DFT results

According to r²SCAN, Nb2ZnAl3 (P63/mmc) has a mean atomic volume of 15 A^3/atom.
At the r²SCAN level, CaIrZn (Imma) shows a mean atomic volume of 18 A^3/atom.
According to r²SCAN, Pd7AgTe2 (I4/mmm) has a mean atomic volume of 18 A^3/atom.
According to GGA-PBEsol, alpha-PbO2-type SnO2 (Pbcn) has a mean atomic volume of 12 A^3/atom. Experimentally, SnO2 (P42/mnm) has a volume of 11.97 Å³/atom (diffraction).
At the r²SCAN+rVV10 level, MgPu2I6 (C2/m) shows a mean atomic volume of 38 A^3/atom.
At the GGA-PBEsol level, SnHg2Cd3Se6 (C2) shows a mean atomic volume of 23 A^3/atom.
At the r²SCAN+D3(BJ) level, Ag2As2SeS (Pc) shows a mean atomic volume of 21 A^3/atom.
According to r²SCAN+U+rVV10, Na6CoBr8 (R-3m) has a mean atomic volume of 27 A^3/atom.
According to SCAN+rVV10, YNi4Sn (Cmmm) has a mean atomic volume of 15 A^3/atom.
According to r²SCAN+rVV10, RbCuInCl6 (C2) has a mean atomic volume of 29 A^3/atom.
At the GGA-PBEsol level, Y4Ag3Hg (P4/mmm) shows a mean atomic volume of 23 A^3/atom.
According to r²SCAN, TaPd6Al (P4/mmm) (under uniaxial strain of -1% in the [001] direction) has a mean atomic volume of 15 A^3/atom.
At the TM level, Rh2Cu (I4/mmm) shows a mean atomic volume of 13 A^3/atom.
According to HSE06, CaZnSiGeN4 (I-4) (under biaxial strain of -1% in the (001) plane) has a mean atomic volume of 12 A^3/atom.
According to SCAN+rVV10, Al2InGaSe2S2 (Cm) has a mean atomic volume of 24 A^3/atom.
According to r²SCAN, Nb2CN (Imm2) has a mean atomic volume of 11 A^3/atom.
According to r²SCAN, Ti2Ru (Cmcm) has a mean atomic volume of 15 A^3/atom.
At the HSE06+D3 level, chalcopyrite BeGeP2 shows a mean atomic volume of 17 A^3/atom.
According to r²SCAN+rVV10, C14H19NO (Pc) has a mean atomic volume of 8 A^3/atom.
According to r²SCAN+rVV10, TlCdBr2F (P21/m) has a mean atomic volume of 27 A^3/atom.
According to r²SCAN, NiRuRhIr (R3m) has a mean atomic volume of 13 A^3/atom.
At the r²SCAN level, SrGaSi (P-6m2) shows a mean atomic volume of 24 A^3/atom.
At the r²SCAN+rVV10 level, Sr2U3S8 (C2/m) shows a mean atomic volume of 29 A^3/atom.
According to HSE06+D3, C6H6In2F2O4 (P-1) has a mean atomic volume of 11 A^3/atom.
According to HSE06+D3, CdI2-type germanium(II) iodide (P-3m1) has a mean atomic volume of 34 A^3/atom. Experimentally, GeI2 (P-6m2) has a volume of 32.94 Å³/atom (diffraction).
According to r²SCAN, Sr3AlO4F (I4/mcm) has a mean atomic volume of 14 A^3/atom.
At the r²SCAN level, LaTaON2 (P1) shows a mean atomic volume of 13 A^3/atom.
At the r²SCAN level, ScAg3Al2 (P63/mmc) shows a mean atomic volume of 18 A^3/atom.
At the r²SCAN level, Ba4LaO4 (I4/m) shows a mean atomic volume of 23 A^3/atom.
According to r²SCAN, Pb5SnS6 (P-3m1) has a mean atomic volume of 26 A^3/atom.
At the r²SCAN level, AgV4S8 (F-43m) shows a mean atomic volume of 18 A^3/atom.
According to r²SCAN+U, orthorhombic yttrium orthochromite has a mean atomic volume of 11 A^3/atom.